{"formula": "InSbSe", "sg": "Pm", "xc": "HSE06+SOC", "thermopower S (undoped, best-conducting direction, 900 K) [μV/K]": -44, "900 K undoped thermopower along the axis of second-highest σ [μV/K]": -312, "thermoelectric power of the undoped crystal along its least conducting principal axis at 900 K [μV/K]": -459}
{"formula": "InCu₂Te₂S", "sg": "Cc", "xc": "r²SCAN+rVV10", "single-crystal elastic constant C44 [GPa]": 13.7, "single-crystal elastic constant C55 [GPa]": 17.0, "single-crystal elastic constant C66 [GPa]": 20.9, "single-crystal elastic constant C15 [GPa]": 7.3, "single-crystal elastic constant C25 [GPa]": -7.1, "single-crystal elastic constant C35 [GPa]": 0.4}
{"formula": "Nd₂V₂O₄(SeO₃)₄·H₂O", "sg": "C2/c", "xc": "DFT (r2SCAN)", "remark": "4f levels left out", "hull distance [meV/atom]": 0.0, "calculated density [g/cm3]": 4.52}
{"formula": "MoMnSr₂O₆", "sg": "P1", "xc": "r²SCAN+U", "shortest Mo–O bond length [Å]": 1.86, "shortest Mn–O bond length [Å]": 1.90, "shortest Sr–O bond length [Å]": 2.51}
{"formula": "Lu₁₃Gd₃O₂₄", "sg": "C2", "xc": "r²SCAN and HSE06", "single-crystal elastic constant C44 [GPa]": 80.4, "single-crystal elastic constant C55 [GPa]": 60.2, "single-crystal elastic constant C66 [GPa]": 76.8, "single-crystal elastic constant C15 [GPa]": 0.7, "single-crystal elastic constant C25 [GPa]": 0.2, "single-crystal elastic constant C35 [GPa]": 0.5}
{"formula": "Al₂PtHf", "sg": "Cmcm", "xc": "DFT (r2SCAN)", "cell volume per atom [Å³ per atom]": 17}
{"formula": "Hf5Ge3", "sg": "P63/mcm", "xc": "DFT (r2SCAN)", "calculated density [g/cm3]": 12.20, "decomposition energy ΔEd (compound minus competing phases) [meV/atom]": 7, "E_coh [eV per atom]": 6.22, "density of states at the Fermi level [per eV per atom]": 0.37}
{"formula": "PdCuP₂O₇", "sg": "C2", "xc": "DFT (r2SCAN)", "shortest P–O bond length [Å]": 1.50, "shortest Cu–O bond length [Å]": 1.89, "shortest Pd–O bond length [Å]": 2.02}
{"formula": "HfSSe", "sg": "P3m1", "xc": "optB88-vdW", "computed band gap [eV]": 0.4}
{"formula": "CuMn₄Ti₅", "sg": "P4/mmm", "xc": "DFT (r2SCAN)", "cell volume per atom [Å³ per atom]": 14}
{"formula": "ErNdK₂Te₄", "sg": "P2/m", "xc": "r²SCAN+rVV10", "remark": "4f levels left out", "hull distance [meV/atom]": 5, "calculated density [g/cm3]": 5.25, "ΔEf with SOC [eV per atom]": -1.637}
{"formula": "amorphous Al50Sr32Ti18 oxide", "xc": "r²SCAN+rVV10", "remark": "a learned potential made the glass; this method failed its lab check; its conductivities tend to be low", "diffuson thermal conductivity (Allen-Feldman) at 300 K [W m-1 K-1]": 0.831, "Dth at 300 K [mm²/s]": 0.388}
{"formula": "Pd₂La₂O₇", "sg": "Fd-3m", "case": "N incorporated on the O sublattice", "xc": "the study of a defect (r²SCAN, against HSE06's band edges)", "ΔEf of the defect at midgap under optimal growth conditions for its formation [eV]": 4.20}
{"formula": "zinc-blende HgSe", "sg": "F-43m", "case": "electrons", "xc": "HSE06+SOC", "Seebeck coefficient S at T = 900 K and doping concentration 1e+18 cm⁻³ [μV/K]": -57, "Seebeck coefficient S at T = 900 K and doping concentration 1e+19 cm⁻³ [μV/K]": -80}
{"formula": "La₄N₂Se₃", "sg": "C2/c", "case": "at 300 kelvin", "xc": "r²SCAN+rVV10", "a-axis lattice thermal conductivity [W m-1 K-1]": 2.5, "κ_lat (b axis) [W m-1 K-1]": 2.6, "κ_lat (c axis) [W m-1 K-1]": 2.5}
{"formula": "AlGa₅As₆", "sg": "P31m", "xc": "DFT (r2SCAN)", "cell parameter a [Å]": 6.921, "c [Å]": 6.588, "calculated density [g/cm3]": 5.013, "average nearest-neighbour interatomic distance [Å]": 2.452}
{"formula": "ordered Sn₀.₇₅Ge₀.₂₅O₂", "sg": "Immm", "xc": "hybrid DFT (HSE06)", "computed minimum vertical band gap [eV]": 2.977, "median optical transition energy [eV]": 11.48}
{"formula": "Al₅Ag₂Sr", "sg": "Immm", "case": "neutral vacant Al site (2-fold site), supercell of 32 atoms", "xc": "mBEEF", "density of states N(E) averaged over approximately EF ± 0.4 eV [states/eV per atom]": 0.291}
{"formula": "Al₃IrBa", "sg": "Imma", "xc": "DFT (r2SCAN)", "Vzz(Ba) [×10²¹ V/m²]": 5.78, "η of the EFG at Ba": 0.48, "magnitude of CQ(Ba) [MHz]": 33.0, "highest-frequency Ba NQR line [MHz]": 17.1}
{"formula": "RuBaTl₂F₈", "sg": "P2/m", "xc": "DFT (r2SCAN)", "VB1–VB2 splitting in the spin channel of the VBM [eV]": 0.67}
{"formula": "hexagonal Nb₃Se₄ (11-20) on a monoclinic ZnV₂O₆ (10-1) substrate", "xc": "r²SCAN+rVV10 with HSE06 band edges", "remark": "this method failed a lab check: a barrier's change between two metals on one substrate", "n-SBH [eV]": 0.54, "p-SBH [eV]": 3.04}
{"formula": "LaTlNa₂Br₆", "sg": "R3", "xc": "r²SCAN+rVV10 shifted to the HSE06 gap", "refractive index in the long-wavelength limit": 1.81, "high-frequency dielectric constant ε∞": 3.26, "refractive index n (λ = 589 nm)": 1.85, "long-wavelength birefringence": 0.017, "refractive-index anisotropy at 589 nm": 0.018, "Abbe's number": 29}
{"formula": "VTaS₄", "sg": "P2/m", "xc": "r²SCAN+SOC", "magnetocrystalline anisotropy (MCA) [meV per magnetic atom]": 0.050}
{"formula": "ordered Hg₀.₂₅Cd₀.₇₅Te", "sg": "I-42m", "case": "(102) slab, terminated by HgCd₃Te₄ over HgCd₃Te₄", "xc": "r²SCAN+rVV10", "half the trace of the surface stress tensor (tensile positive) [N/m]": 0.3}
{"formula": "SnTi₂Sr₂O₈", "sg": "C2/m", "xc": "Hartree-Fock", "cell volume per atom [Å³ per atom]": 14}
{"formula": "SnPd₅", "sg": "C2/m", "case": "(010) plane strained biaxially by +3%, remaining dimensions unchanged", "xc": "DFT-PBEsol", "lowest q = 0 optical phonon frequency ν_opt (minus sign if imaginary) [cm⁻¹]": 90.58}
{"formula": "Rh5Ga2As", "sg": "Pbam", "xc": "DFT (r2SCAN)", "average partial charge on rhodium by Bader partitioning [e]": -0.32, "average partial charge on gallium by Bader partitioning [e]": 0.68, "average partial charge on arsenic by Bader partitioning [e]": 0.22}
{"formula": "CuCr₃", "sg": "Cmmm", "xc": "r²SCAN+rVV10", "density of states N(E) averaged over approximately EF ± 0.2 eV [states/eV per atom]": 0.767, "average band velocity magnitude at EF [10⁵ m/s]": 3.812}
{"formula": "Hg₂MgTe₃", "sg": "Cmc2₁", "xc": "r²SCAN+rVV10", "formation energy [eV per atom]": -0.4}
{"formula": "rock-salt HfC", "sg": "Fm-3m", "xc": "hybrid DFT (HSE06)", "computed band gap [eV]": 0.0}
{"formula": "RuFeSb₄", "sg": "P2/m", "xc": "DFT (r2SCAN)", "remark": "With all its spins parallel, the crystal lies 41 meV per spin above this order in r2SCAN, which is far less than in the model. So its spins don't follow the model, and none of these values can be relied on", "Néel temperature TN [K]": 283, "mean-field transition temperature TMF [K]": 488, "TCW [K]": -571, "width of the magnon spectrum [meV]": 237}
{"formula": "C₃H₆N₄O₃", "sg": "C2/c", "xc": "r²SCAN+rVV10", "cell volume per atom [Å³ per atom]": 8, "measured": "volume 8.67 Å³/atom (diffraction)"}